DFT results

Crystal, Symmetry, Case, lab value, Theory, Result
CuPd5Te8, No. 216, -, -, r2SCAN+rVV10, N(EF) 0.60 per eV per atom
NiAu2As2, No. 123, -, -, r2SCAN+rVV10, mass density 11.63 g/cm^3; E_compound − E_competing phases 250 meV per atom; cohesive energy 3.66 eV atom⁻¹; DOS at EF 0.37 per eV per atom
Ba4TiIr3O12, No. 166, -, -, DFT (r2SCAN), DOS at the Fermi level (SOC included) 0.40 per eV per atom
AlN, -, N_i–N_i, -, DFT (r2SCAN), ε(2+/+) − Ev 1.57 eV; ε(+/0) − Ev 1.88 eV; ε(0/-) − Ev 2.86 eV; ε(-/2-) − Ev 2.82 eV
NbAlCo, No. 194, on the lattice of NbRuCo, -, AM05, magnetization M 0.00 μB/atom
CaMgSbI, No. 166, "2D sheet, 1 layer", -, rMS-RPBEl, calculated min. direct gap 2.392 eV
Ni2B, No. 140, at 3 GPa, Ni2B (I4/mcm) at ambient pressure: volume 8.82 Å³/atom (diffraction), MS-PBEl, mean atomic volume 8.5 Å^3/atom
NiTe2/monolayer HfS2 junction, -, -, -, r2SCAN+rVV10, Wad (unrelaxed) 0.277 J/m2; interfacial separation d_int 3.38 Å; contact work function 4.65 eV; E_vac(with sheet) − E_vac(without sheet) 0.515 eV